{"compound": "ErPt", "space_group": "Pnma", "expt.": "formation enthalpy -237 kJ/mol (powder, direct synthesis calorimetry)", "method": "r²SCAN", "remark": "4f levels left out", "E above hull [meV per atom]": 0.0, "total density of states (TDOS) at EF [per eV per atom]": 0.52, "band value of the electronic specific heat coefficient [mJ/(mol K²)]": 2.44, "calculated density [g/cm³]": 14.2, "energy of formation including the spin-orbit interaction [eV atom⁻¹]": -1.416}
{"compound": "In5Cu2Zr4", "space_group": "#10", "method": "r²SCAN", "E above hull [meV per atom]": 35, "crystal binding energy relative to isolated atoms [eV atom⁻¹]": 4.21, "total density of states (TDOS) at EF [per eV per atom]": 0.68, "band value of the electronic specific heat coefficient [mJ/(mol K²)]": 17.6, "calculated density [g/cm³]": 7.87}
{"compound": "La3Rh2IrSn3", "space_group": "P-62m", "method": "r²SCAN", "E above hull [meV per atom]": 2, "crystal binding energy relative to isolated atoms [eV atom⁻¹]": 5.31, "total density of states (TDOS) at EF [per eV per atom]": 0.79, "band value of the electronic specific heat coefficient [mJ/(mol K²)]": 16.83, "calculated density [g/cm³]": 9.36, "energy of formation including the spin-orbit interaction [eV atom⁻¹]": -0.914}
{"compound": "PaHg3Cl6", "space_group": "#12", "method": "r2SCAN+rVV10", "E above hull [meV per atom]": 0.0, "crystal binding energy relative to isolated atoms [eV atom⁻¹]": 3.14, "total density of states (TDOS) at EF [per eV per atom]": 0.07, "band value of the electronic specific heat coefficient [mJ/(mol K²)]": 1.7, "calculated density [g/cm³]": 5.45, "energy of formation including the spin-orbit interaction [eV atom⁻¹]": -1.445}
{"compound": "Sn3AgSe4", "space_group": "#65", "method": "r2SCAN+rVV10", "E above hull [meV per atom]": 37, "crystal binding energy relative to isolated atoms [eV atom⁻¹]": 3.43, "total density of states (TDOS) at EF [per eV per atom]": 0.41, "band value of the electronic specific heat coefficient [mJ/(mol K²)]": 7.68, "calculated density [g/cm³]": 6.55, "energy of formation including the spin-orbit interaction [eV atom⁻¹]": -0.372}
{"compound": "Mg14CaSi", "space_group": "#38", "method": "r²SCAN", "E above hull [meV per atom]": 107, "crystal binding energy relative to isolated atoms [eV atom⁻¹]": 1.91, "total density of states (TDOS) at EF [per eV per atom]": 0.42, "band value of the electronic specific heat coefficient [mJ/(mol K²)]": 15.8, "calculated density [g/cm³]": 1.86}
{"compound": "MoHf4C3N2", "space_group": "#166", "method": "r²SCAN", "E above hull [meV per atom]": 51, "crystal binding energy relative to isolated atoms [eV atom⁻¹]": 7.59, "total density of states (TDOS) at EF [per eV per atom]": 0.22, "band value of the electronic specific heat coefficient [mJ/(mol K²)]": 5.2, "calculated density [g/cm³]": 12.41, "energy of formation including the spin-orbit interaction [eV atom⁻¹]": -1.232}
{"compound": "ZnAuSrSi2", "space_group": "#119", "method": "r²SCAN", "E above hull [meV per atom]": 17, "crystal binding energy relative to isolated atoms [eV atom⁻¹]": 3.67, "total density of states (TDOS) at EF [per eV per atom]": 0.22, "band value of the electronic specific heat coefficient [mJ/(mol K²)]": 2.60, "calculated density [g/cm³]": 7.00, "energy of formation including the spin-orbit interaction [eV atom⁻¹]": -0.479}
{"compound": "Au4Si", "space_group": "#20", "method": "r²SCAN", "E above hull [meV per atom]": 0.0, "crystal binding energy relative to isolated atoms [eV atom⁻¹]": 3.69, "total density of states (TDOS) at EF [per eV per atom]": 0.10, "band value of the electronic specific heat coefficient [mJ/(mol K²)]": 1.15, "calculated density [g/cm³]": 14.77, "energy of formation including the spin-orbit interaction [eV atom⁻¹]": -0.023}
{"compound": "Mg4SrGe3", "space_group": "#123", "method": "r²SCAN", "E above hull [meV per atom]": 0.0, "crystal binding energy relative to isolated atoms [eV atom⁻¹]": 3.00, "total density of states (TDOS) at EF [per eV per atom]": 0.10, "band value of the electronic specific heat coefficient [mJ/(mol K²)]": 1.92, "calculated density [g/cm³]": 3.70}
{"compound": "PtAgTe4", "space_group": "#10", "method": "r2SCAN+rVV10", "E above hull [meV per atom]": 30, "crystal binding energy relative to isolated atoms [eV atom⁻¹]": 3.42, "total density of states (TDOS) at EF [per eV per atom]": 0.41, "band value of the electronic specific heat coefficient [mJ/(mol K²)]": 5.88, "calculated density [g/cm³]": 8.69, "energy of formation including the spin-orbit interaction [eV atom⁻¹]": -0.191}
{"compound": "Sc2PdSn2", "space_group": "C2/m", "method": "r²SCAN", "E above hull [meV per atom]": 60, "crystal binding energy relative to isolated atoms [eV atom⁻¹]": 4.48, "total density of states (TDOS) at EF [per eV per atom]": 0.61, "band value of the electronic specific heat coefficient [mJ/(mol K²)]": 7.20, "calculated density [g/cm³]": 6.65, "energy of formation including the spin-orbit interaction [eV atom⁻¹]": -0.745}
{"compound": "WCo4Ni15", "space_group": "P4/mmm", "method": "r²SCAN", "E above hull [meV per atom]": 45, "crystal binding energy relative to isolated atoms [eV atom⁻¹]": 4.81, "total density of states (TDOS) at EF [per eV per atom]": 1.07, "band value of the electronic specific heat coefficient [mJ/(mol K²)]": 50.6, "calculated density [g/cm³]": 9.93, "energy of formation including the spin-orbit interaction [eV atom⁻¹]": 0.020}
{"compound": "Ru2ErGe2", "space_group": "#139", "method": "r²SCAN", "E above hull [meV per atom]": 0.0, "total density of states (TDOS) at EF [per eV per atom]": 0.43, "band value of the electronic specific heat coefficient [mJ/(mol K²)]": 5.05, "calculated density [g/cm³]": 9.83}
{"compound": "YZrN2", "space_group": "P4/mmm", "method": "r²SCAN", "E above hull [meV per atom]": 59, "crystal binding energy relative to isolated atoms [eV atom⁻¹]": 6.76, "total density of states (TDOS) at EF [per eV per atom]": 0.21, "band value of the electronic specific heat coefficient [mJ/(mol K²)]": 2.04, "calculated density [g/cm³]": 6.55}
{"compound": "Zn6CaSi2", "space_group": "#123", "method": "r²SCAN", "E above hull [meV per atom]": 91, "crystal binding energy relative to isolated atoms [eV atom⁻¹]": 2.39, "total density of states (TDOS) at EF [per eV per atom]": 0.24, "band value of the electronic specific heat coefficient [mJ/(mol K²)]": 5.04, "calculated density [g/cm³]": 5.55}
{"compound": "Zn3Ir2Sr3", "space_group": "#63", "method": "r²SCAN", "E above hull [meV per atom]": 8, "crystal binding energy relative to isolated atoms [eV atom⁻¹]": 3.36, "total density of states (TDOS) at EF [per eV per atom]": 0.31, "band value of the electronic specific heat coefficient [mJ/(mol K²)]": 5.84, "calculated density [g/cm³]": 7.24, "energy of formation including the spin-orbit interaction [eV atom⁻¹]": -0.337}
{"compound": "Ni2Ca2P", "space_group": "#15", "method": "r²SCAN", "E above hull [meV per atom]": 127, "crystal binding energy relative to isolated atoms [eV atom⁻¹]": 3.96, "total density of states (TDOS) at EF [per eV per atom]": 0.50, "band value of the electronic specific heat coefficient [mJ/(mol K²)]": 5.95, "calculated density [g/cm³]": 4.25}
{"compound": "Pt8Rh2Mn", "space_group": "#12", "method": "r²SCAN", "E above hull [meV per atom]": 24, "crystal binding energy relative to isolated atoms [eV atom⁻¹]": 5.60, "total density of states (TDOS) at EF [per eV per atom]": 1.29, "band value of the electronic specific heat coefficient [mJ/(mol K²)]": 33.5, "calculated density [g/cm³]": 18.45, "energy of formation including the spin-orbit interaction [eV atom⁻¹]": -0.182}
{"compound": "PbCuDy", "space_group": "#194", "method": "r²SCAN", "remark": "4f levels left out", "E above hull [meV per atom]": 94, "total density of states (TDOS) at EF [per eV per atom]": 0.29, "band value of the electronic specific heat coefficient [mJ/(mol K²)]": 2.07, "calculated density [g/cm³]": 10.73, "energy of formation including the spin-orbit interaction [eV atom⁻¹]": -0.455}
{"compound": "Ir5CrV2", "space_group": "#55", "method": "r²SCAN", "E above hull [meV per atom]": 19, "crystal binding energy relative to isolated atoms [eV atom⁻¹]": 6.53, "total density of states (TDOS) at EF [per eV per atom]": 0.43, "band value of the electronic specific heat coefficient [mJ/(mol K²)]": 8.16, "calculated density [g/cm³]": 16.81, "energy of formation including the spin-orbit interaction [eV atom⁻¹]": -0.473}
{"compound": "LaGeSb", "space_group": "#63", "method": "r2SCAN+rVV10", "E above hull [meV per atom]": 66, "crystal binding energy relative to isolated atoms [eV atom⁻¹]": 4.64, "total density of states (TDOS) at EF [per eV per atom]": 0.29, "band value of the electronic specific heat coefficient [mJ/(mol K²)]": 2.07, "calculated density [g/cm³]": 6.83, "energy of formation including the spin-orbit interaction [eV atom⁻¹]": -0.949}
{"compound": "AuHf2ScN", "space_group": "#123", "method": "r²SCAN", "E above hull [meV per atom]": 54, "crystal binding energy relative to isolated atoms [eV atom⁻¹]": 6.13, "total density of states (TDOS) at EF [per eV per atom]": 0.32, "band value of the electronic specific heat coefficient [mJ/(mol K²)]": 3.80, "calculated density [g/cm³]": 12.15, "energy of formation including the spin-orbit interaction [eV atom⁻¹]": -1.158}
{"compound": "AlZr", "space_group": "#123", "expt.": "AlZr (Cmcm): density 5.02 g/cm³ (X-ray density, Guinier X-ray diffraction)", "method": "r²SCAN", "E above hull [meV per atom]": 63, "crystal binding energy relative to isolated atoms [eV atom⁻¹]": 5.12, "total density of states (TDOS) at EF [per eV per atom]": 0.68, "band value of the electronic specific heat coefficient [mJ/(mol K²)]": 3.18, "calculated density [g/cm³]": 5.10}